Compound & Symmetry & Case & measured & Functional & Remark & Result \\
\hline
cubic C4Hf3Mo & Pm-3m & - & - & PET-OMAD-S (machine-learned potential) & - & lowest ω_opt(Γ) (< 0 if imaginary) 143.6 cm^-1; average linear thermal expansion coefficient at room temperature 7.072 ppm/K; thermodynamic Grüneisen parameter γth at room temperature 1.933; Cp at room temperature 154.00 J/(mol K); standard entropy at 298.15 K 163.84 J/(mol K) \\
cubic Ge2Ir & Fm-3m & - & - & r2SCAN, harmonic, at constant volume & - & isochoric heat capacity at 298 K from r2SCAN harmonic lattice dynamics 71.7 J/(mol K) \\
rhombohedral Au2Ir2Ni & R-3m & - & - & PBEsol+DMFT & - & Sommerfeld parameter γ 14.975 mJ/(mol K²) \\
monoclinic SnTi5 & P2_1/m & double counting: fixed, bands: pbesol, kelvin: 600 & - & PBEsol+DMFT at 600 K with a fixed double counting & - & magnetic-ion contribution to the states at the poorer edge of the DMFT gap (0 if there is no gap or a wide band sets it) 0.00 %; electronic heat capacity coefficient by DMFT 17.16 mJ/(mol K²) \\
a-Si0.77Y0.18Ca0.05O0.873N0.658 & - & - & - & r2SCAN+rVV10 & a learned potential made the glass & S_vib at room temperature 1.68 k_B per atom; ZPVE 98.1 meV per atom \\
cubic Ge4Ru4Sr3 & I-43m & - & - & r²SCAN & - & distance to the convex hull 29 meV per atom; cohesive energy 4.70 eV/atom; N(EF) 0.37 per eV per atom; unrenormalised electronic heat capacity coefficient 9.7 mJ/(mol K²); density ρ 6.95 g/cm^3 \\
hexagonal IrMo3Zr2 & P6_3/mmc & - & - & r²SCAN & - & distance to the convex hull 26 meV per atom; cohesive energy 6.26 eV/atom; N(EF) 0.84 per eV per atom; unrenormalised electronic heat capacity coefficient 11.88 mJ/(mol K²); density ρ 10.34 g/cm^3; formation energy with SOC -0.372 eV/atom \\
orthorhombic Au5Cu6Si & Immm & - & - & r²SCAN & - & distance to the convex hull 34 meV per atom; cohesive energy 3.79 eV/atom; N(EF) 0.26 per eV per atom; unrenormalised electronic heat capacity coefficient 7.4 mJ/(mol K²); density ρ 13.6 g/cm^3; formation energy with SOC -0.032 eV/atom \\
rhombohedral SiTeY2 & R3m & - & - & r2SCAN+rVV10 & - & distance to the convex hull 96 meV per atom; cohesive energy 5.23 eV/atom; N(EF) 0.10 per eV per atom; unrenormalised electronic heat capacity coefficient 0.92 mJ/(mol K²); density ρ 5.02 g/cm^3; formation energy with SOC -1.226 eV/atom \\
orthorhombic Al4CeNi & Cmcm & - & Sommerfeld coefficient 175.2 mJ/(mol K²) (extrapolated to 0 K, from the heat capacity, on a single crystal) & r²SCAN & - & distance to the convex hull 1 meV per atom; cohesive energy 4.39 eV/atom; N(EF) 0.53 per eV per atom; unrenormalised electronic heat capacity coefficient 7.50 mJ/(mol K²); density ρ 4.80 g/cm^3 \\
hexagonal CdYZn & P-62m & - & - & r²SCAN & - & distance to the convex hull 0.0 meV per atom; cohesive energy 2.64 eV/atom; N(EF) 0.58 per eV per atom; unrenormalised electronic heat capacity coefficient 4.11 mJ/(mol K²); density ρ 6.77 g/cm^3 \\
hexagonal As2In2Sr & P6_3/mmc & - & - & r2SCAN+rVV10, harmonic & - & upper limit of the phonon spectrum calculated with vdW-corrected r²SCAN 218 cm^-1; S_vib(298 K, r2SCAN+vdW) 198.5 J/(mol K); frequency of the most unstable phonon mode in r2SCAN with van der Waals corrections (negative, or 0 if none is unstable) 0 cm^-1; 1D u_rms(In) at 0 K (r2SCAN) 0.0409 Å; mean force constant of In (r2SCAN) 107 N/m; square root of the one-axis MSD of indium atoms at 298 K from vdW-corrected r²SCAN 0.1022 Å \\
rhombohedral CuSr & R-3m & - & - & r2SCAN+rVV10 & - & distance to the convex hull 0.0 meV per atom; cohesive energy 3.09 eV/atom; N(EF) 0.47 per eV per atom; unrenormalised electronic heat capacity coefficient 2.22 mJ/(mol K²); density ρ 4.10 g/cm^3 \\
tetragonal Cu9Ga4Sr & I4/mcm & - & - & r²SCAN & - & distance to the convex hull 0.0 meV per atom; cohesive energy 3.65 eV/atom; N(EF) 0.42 per eV per atom; unrenormalised electronic heat capacity coefficient 13.9 mJ/(mol K²); density ρ 7.74 g/cm^3 \\
rhombohedral Au2Mo3V3 & R32 & - & - & PBEsol+DMFT & - & Sommerfeld parameter γ 43.072 mJ/(mol K²) \\
La2Pd4Sn3Bi & P-4m2 & - & - & r²SCAN & - & distance to the convex hull 55 meV per atom; cohesive energy 4.44 eV/atom; N(EF) 0.59 per eV per atom; unrenormalised electronic heat capacity coefficient 14.0 mJ/(mol K²); density ρ 9.01 g/cm^3; formation energy with SOC -0.793 eV/atom \\
triclinic Ir2Te6W & P-1 & - & - & PET-MAD, harmonic, on a structure that the potential relaxed and DFT didn't & - & first phononic band gap edge ratio from a machine-learned interatomic potential (upper/lower, 1 when there is no gap) 1.07; EZP (ML potential) 22.7 meV per atom; vibrational entropy at 298 K from a machine-learning potential 369.0 J/(mol K) \\
hexagonal Ga2Ge3Lu3Ni & P-62m & - & - & PBEsol+DMFT & - & Sommerfeld parameter γ 10.359 mJ/(mol K²) \\
tetragonal AuNi2Pt3 & P4/mmm & - & - & r²SCAN & - & distance to the convex hull 34 meV per atom; cohesive energy 5.03 eV/atom; N(EF) 0.86 per eV per atom; unrenormalised electronic heat capacity coefficient 12.18 mJ/(mol K²); density ρ 17.5 g/cm^3; formation energy with SOC -0.063 eV/atom \\
monoclinic K3NaSe6U2 & C2/m & - & - & r2SCAN+rVV10 & - & distance to the convex hull 0.0 meV per atom; cohesive energy 4.27 eV/atom; N(EF) 0.18 per eV per atom; unrenormalised electronic heat capacity coefficient 5.0 mJ/(mol K²); density ρ 5.14 g/cm^3; formation energy with SOC -1.601 eV/atom \\
Ba3SrTi4O10 & I4/mmm & - & - & PBEsol+DMFT & - & Sommerfeld parameter γ 33.66 mJ/(mol K²) \\
rhombohedral CuLaPt2 & R-3m & - & - & r²SCAN & - & distance to the convex hull 26 meV per atom; cohesive energy 5.67 eV/atom; N(EF) 0.42 per eV per atom; unrenormalised electronic heat capacity coefficient 4.00 mJ/(mol K²); density ρ 13.39 g/cm^3; formation energy with SOC -0.856 eV/atom \\
YNbAsO & P4/nmm & - & - & r²SCAN & - & distance to the convex hull 93 meV per atom; cohesive energy 6.18 eV/atom; N(EF) 0.40 per eV per atom; unrenormalised electronic heat capacity coefficient 3.80 mJ/(mol K²); density ρ 6.41 g/cm^3 \\
orthorhombic Ir2La5Pt2 & Cmce & - & - & r²SCAN & - & distance to the convex hull 38 meV per atom; cohesive energy 5.98 eV/atom; N(EF) 0.52 per eV per atom; unrenormalised electronic heat capacity coefficient 11.07 mJ/(mol K²); density ρ 10.43 g/cm^3; formation energy with SOC -0.921 eV/atom \\